Compound & Space group & Case & experimental value & Functional & Remark & Result \\
\hline
wurtzite SiGe & - & - & - & GGA-PBEsol & doubtful: it includes the strain energy of another functional's geometry & structural energy difference relative to the R-3m form 15.94 meV atom⁻¹ \\
zinc blende boron phosphide & - & +1.5% biaxial strain in the (001) plane & unstrained BP (adamantine, F-43m): band gap = 2.0 eV (300 K) & WC & - & calculated energy gap 0.88 eV \\
BaSrPI & P2$_1$/m, monoclinic & - & - & r²SCAN & - & density ρ 4.21 g cm⁻³; energy relative to competing phases 5 meV atom⁻¹; atomisation energy per atom 3.81 eV per atom \\
hcp hafnium & - & at 2 GPa & Hf (P63/mmc) at ambient pressure: electron–phonon coupling constant = 0.34 (by McMillan's formula); Hf (hexagonal, P63/mmc) at ambient pressure: resistivity = 32 μΩ cm (single crystal, in the basal plane, 273 K), resistivity = 32.7 μΩ cm (single crystal, along c, 273 K) & r²SCAN & - & basal-plane ρ$_e$-ph at 300 K 27.20 micro-ohm cm; phonon-limited resistivity along the c axis at 300 K 25.35 micro-ohm cm; λ$_{ep}$ 0.381; mean free path l$_e$ of conduction electrons at 300 K 5.668 nm \\
TiNiB$_2$ & Pnma, orthorhombic & - & - & GGA-PBE & - & net magnetization 0.00 μ_B/atom \\
GdHg & Pm-3m, cubic & - & - & GGA-PBE & - & formation energy -0.52 eV per atom \\
Mn3Cu3BAs2 & P-62m & - & - & r²SCAN & - & density ρ 7.15 g cm⁻³; atomisation energy per atom 3.82 eV per atom; DOS(E$_F$) 0.281 per eV per atom \\
CdZnCl$_4$ & C2/m, monoclinic & two-dimensional crystal, 1 layer & - & PBEsol+D3(BJ) & - & energy of cleavage 0.33 J m-2 \\
GaS & R-3m & sheet, 1 layer & - & PBE+D3(BJ) & - & energy of cleavage 0.30 J m-2 \\
GaAs, doped with 10^17.23 cm⁻³ Be, grown at 650 °C with anion share 0.57 and 10^−1 bar of hydrogen, annealed at 550 °C & - & - & - & VASP (PBEsol with hybrid band edges) & - & log₁₀(p/cm⁻³) 17.20; acceptor energy level 0.0202 eV; base-10 logarithm of the compensating charge per cubic centimeter 13.25; supersaturation of the dopant -0.951 eV \\
Ba$_2$LaPuO$_6$ & Fm-3m, cubic & - & - & r²SCAN & - & density ρ 7.02 g cm⁻³; energy relative to competing phases 72 meV atom⁻¹; atomisation energy per atom 6.06 eV per atom \\
samarium tantalum oxynitride & P2$_1$2$_1$2$_1$, orthorhombic & - & - & GGA-PBE & - & formation energy -1.91 eV per atom \\
CsOH & Pnma & - & - & PBE0 & - & net magnetization 0.00 μ_B/atom \\
Pa$_3$Os$_2$RhP$_3$ & I4$_1$md, tetragonal & - & - & r²SCAN & - & formation energy -1.03 eV per atom \\
Eu$_3$SiO & Pm-3m, cubic & - & - & r²SCAN & - & bulk modulus B 61 GPa \\
InAlS$_3$ & Cmc2$_1$, orthorhombic & - & - & r2SCAN+rVV10 & - & net magnetization 0.00 μ_B/atom \\
Mg2Pt3O8 & R-3m & - & - & r²SCAN & - & formation energy -1.34 eV per atom \\
CsK$_2$As & Fm-3m, cubic & - & - & r2SCAN+rVV10 & - & density ρ 3.47 g cm⁻³; energy relative to competing phases -8 meV atom⁻¹; atomisation energy per atom 1.90 eV per atom \\
In$_2$GaP$_2$As & I-4m2, tetragonal & - & - & GGA-PBEsol & - & Debye temperature from elastic constants 301.5 K \\
Be$_3$ScN$_3$ & P6$_3$/mmc, hexagonal & - & - & r²SCAN & - & density ρ 3.33 g cm⁻³; energy relative to competing phases 87 meV atom⁻¹; atomisation energy per atom 5.66 eV per atom \\
BeClF & Cc, monoclinic & - & - & DD-r2SCANH & - & DD-r2SCANH minimum direct gap minus fundamental gap 0.41 eV \\
CeYSc2O6 & Pmn21 & - & - & r2SCAN+U & - & density ρ 5.42 g cm⁻³ \\
AlGaO$_3$ & Cm, monoclinic & 1 + 1 superlattice & AlGaO3 (alloy, R-3c): band gap = 6.45 eV (film, XPS energy-loss onset) & revPBE & - & calculated energy gap 3.25 eV \\
NaCl-type tin(II) sulfide & - & - & - & r2SCAN+rVV10, harmonic & - & minimum optical phonon frequency at q = 0 (r2SCAN, imaginary given as negative) -55 cm-1; highest Γ-point phonon frequency without LO-TO splitting (r2SCAN) -55 cm-1; lowest cell-doubling phonon frequency (r2SCAN, negative if imaginary) -87 cm-1; largest-magnitude imaginary frequency in the r2SCAN phonon spectrum (shown as negative, 0 if none) -87 cm-1; maximum phonon frequency (r2SCAN) 240 cm-1 \\
ScInAlN$_3$ & P3m1, trigonal & - & - & PET-OMAD-S (machine-learned potential) & without LO-TO splitting & highest optical phonon frequency at Γ 665 cm-1 \\
NaCaMnO$_4$ & Fdd2, orthorhombic & - & - & r²SCAN & - & cell volume per atom 13.7 Å³/atom \\
spinel Y$_2$MgS$_4$ & Fd-3m, cubic & - & Y2MgS4 (monoclinic): band gap = 2.38 eV & HSE & - & calculated energy gap 2.78 eV \\
FeTiSbO$_6$ & R3, rhombohedral & - & - & r2SCAN+U & - & net magnetization 0.00 μ_B/atom \\
Ca(OH)I & P6$_3$mc, hexagonal & - & - & G0W0 with spin-orbit coupling & - & calculated energy gap 5.24 eV \\
magnesia & Fm-3m, cubic & -1% biaxial strain in the (111) plane & unstrained MgO (Fm-3m): volume = 9.34 Å³/atom (diffraction) & rigid-ion Morse (force field) & - & cell volume per atom 9.4 Å³/atom \\
Ga$_2$PSb & P-4m2, tetragonal & - & - & GGA-PBEsol & - & bulk modulus B 64 GPa \\
Lu$_4$Nb$_3$O$_{12}$(AsO$_4$) & P-4, tetragonal & - & - & r2SCAN+rVV10 & - & density ρ 7.79 g cm⁻³; atomisation energy per atom 6.91 eV per atom \\